Calculations on MgSc2S3 (P-3m1) with DFT (r2SCAN) (remark: metallic, and in good metals electrons carry most of the heat) yield a K/μ of 1.78, a longitudinal wave velocity of 7.12 km s⁻¹, a sound velocity v_T (shear mode) of 4.03 km s⁻¹, an average sound velocity of 4.49 km s⁻¹, a θ_Debye of 512 K and a κ_min of 1.2 W/m·K.
With DFT (r2SCAN), we obtain for W3Ru (Pm-3n) (remark: metallic, and in good metals electrons carry most of the heat) a K/μ of 2.29, a longitudinal wave velocity of 5.38 km s⁻¹, a sound velocity v_T (shear mode) of 2.83 km s⁻¹, an average sound velocity of 3.16 km s⁻¹, a θ_Debye of 378 K and a κ_min of 0.99 W/m·K.
With DFT (r2SCAN), we obtain for Ba2CaMg3F12 (R-3m) a K/μ of 2.61, a longitudinal wave velocity of 5.05 km s⁻¹, a sound velocity v_T (shear mode) of 2.54 km s⁻¹, an average sound velocity of 2.85 km s⁻¹, a θ_Debye of 354 K and a κ_min of 0.98 W/m·K.
Calculations on PtCu2Ag (Cmmm) with DFT (r2SCAN) (remark: metallic, and in good metals electrons carry most of the heat) yield a K/μ of 3.19, a longitudinal wave velocity of 4.35 km s⁻¹, a sound velocity v_T (shear mode) of 2.04 km s⁻¹, an average sound velocity of 2.30 km s⁻¹, a θ_Debye of 286 K and a κ_min of 0.82 W/m·K.
With DFT (r2SCAN), we obtain for Y3Ni2In4 (P-6) (remark: metallic, and in good metals electrons carry most of the heat) a K/μ of 1.82, a longitudinal wave velocity of 4.45 km s⁻¹, a sound velocity v_T (shear mode) of 2.51 km s⁻¹, an average sound velocity of 2.79 km s⁻¹, a θ_Debye of 298 K and a κ_min of 0.68 W/m·K.
With DFT (r2SCAN), we obtain for magnesium germanium phosphide (MgGeP2) (P-4m2) a K/μ of 2.10, a longitudinal wave velocity of 6.24 km s⁻¹, a sound velocity v_T (shear mode) of 3.36 km s⁻¹, an average sound velocity of 3.76 km s⁻¹, a θ_Debye of 399 K and a κ_min of 0.92 W/m·K.
Calculations on TiTa5Nb2 (I4/mmm) with DFT (r2SCAN) (remark: metallic, and in good metals electrons carry most of the heat) yield a K/μ of 3.38, a longitudinal wave velocity of 4.41 km s⁻¹, a sound velocity v_T (shear mode) of 2.03 km s⁻¹, an average sound velocity of 2.29 km s⁻¹, a θ_Debye of 260 K and a κ_min of 0.69 W/m·K.
Calculations on CH5NaO6P2 (P21/c) with r²SCAN+rVV10 yield a K/μ of 1.49, a longitudinal wave velocity of 4.95 km s⁻¹, a sound velocity v_T (shear mode) of 2.94 km s⁻¹, an average sound velocity of 3.26 km s⁻¹, a θ_Debye of 450 K and a κ_min of 1.3 W/m·K.
Calculations on AgCuCdGeSe4 (I-4) with r²SCAN+rVV10 yield a K/μ of 3.41, a longitudinal wave velocity of 3.87 km s⁻¹, a sound velocity v_T (shear mode) of 1.78 km s⁻¹, an average sound velocity of 2.00 km s⁻¹, a θ_Debye of 206 K and a κ_min of 0.49 W/m·K.
With DFT (r2SCAN), we obtain for Ca2Au4Al3Ge (P-4m2) (remark: metallic, and in good metals electrons carry most of the heat) a K/μ of 3.34, a longitudinal wave velocity of 3.80 km s⁻¹, a sound velocity v_T (shear mode) of 1.76 km s⁻¹, an average sound velocity of 1.98 km s⁻¹, a θ_Debye of 217 K and a κ_min of 0.55 W/m·K.
Calculations on MnPd5Si (P4/mmm) with DFT (r2SCAN) (remark: metallic, and in good metals electrons carry most of the heat) yield a K/μ of 2.65, a longitudinal wave velocity of 5.08 km s⁻¹, a sound velocity v_T (shear mode) of 2.54 km s⁻¹, an average sound velocity of 2.85 km s⁻¹, a θ_Debye of 344 K and a κ_min of 0.93 W/m·K.
Calculations on Co2P2O7·2H2O (P21/c) with r²SCAN+U yield a K/μ of 1.93, a longitudinal wave velocity of 6.08 km s⁻¹, a sound velocity v_T (shear mode) of 3.37 km s⁻¹, an average sound velocity of 3.75 km s⁻¹, a θ_Debye of 526 K and a κ_min of 1.6 W/m·K.
With DFT (r2SCAN), we obtain for TaPd6Sn (P4/mmm) (remark: metallic, and in good metals electrons carry most of the heat) a K/μ of 2.51, a longitudinal wave velocity of 4.81 km s⁻¹, a sound velocity v_T (shear mode) of 2.45 km s⁻¹, an average sound velocity of 2.75 km s⁻¹, a θ_Debye of 327 K and a κ_min of 0.86 W/m·K.
Calculations on Eu2Cd2As3 (C2/m) with r²SCAN+rVV10 (remark: metallic, and in good metals electrons carry most of the heat) yield a K/μ of 1.67, a longitudinal wave velocity of 3.70 km s⁻¹, a sound velocity v_T (shear mode) of 2.14 km s⁻¹, an average sound velocity of 2.37 km s⁻¹, a θ_Debye of 242 K and a κ_min of 0.52 W/m·K.
With r²SCAN+rVV10, we obtain for BaAgBi (P63/mmc) a K/μ of 1.55, a longitudinal wave velocity of 3.14 km s⁻¹, a sound velocity v_T (shear mode) of 1.85 km s⁻¹, an average sound velocity of 2.05 km s⁻¹, a θ_Debye of 191 K and a κ_min of 0.37 W/m·K. Experimentally, it has a Debye temperature of 173 K (single crystal, calorimetric, low-temperature Cp/T fit with T^3 and T^5 terms).
Calculations on HfPt5Zn2 (I4/mmm) with DFT (r2SCAN) (remark: metallic, and in good metals electrons carry most of the heat) yield a K/μ of 2.55, a longitudinal wave velocity of 4.35 km s⁻¹, a sound velocity v_T (shear mode) of 2.21 km s⁻¹, an average sound velocity of 2.48 km s⁻¹, a θ_Debye of 298 K and a κ_min of 0.80 W/m·K.
With DFT (r2SCAN), we obtain for SrCaAg2 (Pmma) (remark: metallic, and in good metals electrons carry most of the heat) a K/μ of 2.29, a longitudinal wave velocity of 3.30 km s⁻¹, a sound velocity v_T (shear mode) of 1.73 km s⁻¹, an average sound velocity of 1.94 km s⁻¹, a θ_Debye of 187 K and a κ_min of 0.40 W/m·K.
Calculations on Sc4CuC2S (P-6m2) with DFT (r2SCAN) (remark: metallic, and in good metals electrons carry most of the heat) yield a K/μ of 2.08, a longitudinal wave velocity of 6.83 km s⁻¹, a sound velocity v_T (shear mode) of 3.70 km s⁻¹, an average sound velocity of 4.13 km s⁻¹, a θ_Debye of 492 K and a κ_min of 1.3 W/m·K.
With DFT (r2SCAN), we obtain for Tb2Mn3Si5 (P4/mnc) (remark: metallic, and in good metals electrons carry most of the heat) a K/μ of 1.17, a longitudinal wave velocity of 5.85 km s⁻¹, a sound velocity v_T (shear mode) of 3.70 km s⁻¹, an average sound velocity of 4.07 km s⁻¹, a θ_Debye of 485 K and a κ_min of 1.2 W/m·K.
Calculations on Ni3Pt3Ga2 (Pmmm) with DFT (r2SCAN) (remark: metallic, and in good metals electrons carry most of the heat) yield a K/μ of 2.41, a longitudinal wave velocity of 4.86 km s⁻¹, a sound velocity v_T (shear mode) of 2.51 km s⁻¹, an average sound velocity of 2.81 km s⁻¹, a θ_Debye of 355 K and a κ_min of 0.99 W/m·K.
Calculations on YBi2WO8 (Cmmm) with DFT (r2SCAN) (remark: metallic, and in good metals electrons carry most of the heat) yield a K/μ of 2.70, a longitudinal wave velocity of 5.24 km s⁻¹, a sound velocity v_T (shear mode) of 2.61 km s⁻¹, an average sound velocity of 2.93 km s⁻¹, a θ_Debye of 357 K and a κ_min of 0.98 W/m·K.
Calculations on Rb4Ge(P2S6)2 (C2/c) with r²SCAN+rVV10 yield a K/μ of 1.99, a longitudinal wave velocity of 2.99 km s⁻¹, a sound velocity v_T (shear mode) of 1.64 km s⁻¹, an average sound velocity of 1.83 km s⁻¹, a θ_Debye of 182 K and a κ_min of 0.39 W/m·K.
With DFT (r2SCAN), we obtain for Ti6Co16Si7 (Fm-3m) (remark: metallic, and in good metals electrons carry most of the heat) a K/μ of 1.64, a longitudinal wave velocity of 7.22 km s⁻¹, a sound velocity v_T (shear mode) of 4.19 km s⁻¹, an average sound velocity of 4.65 km s⁻¹, a θ_Debye of 610 K and a κ_min of 1.7 W/m·K.
With DFT (r2SCAN), we obtain for SrMg2WN4 (Pmn21) a K/μ of 2.33, a longitudinal wave velocity of 5.59 km s⁻¹, a sound velocity v_T (shear mode) of 2.92 km s⁻¹, an average sound velocity of 3.27 km s⁻¹, a θ_Debye of 397 K and a κ_min of 1.1 W/m·K.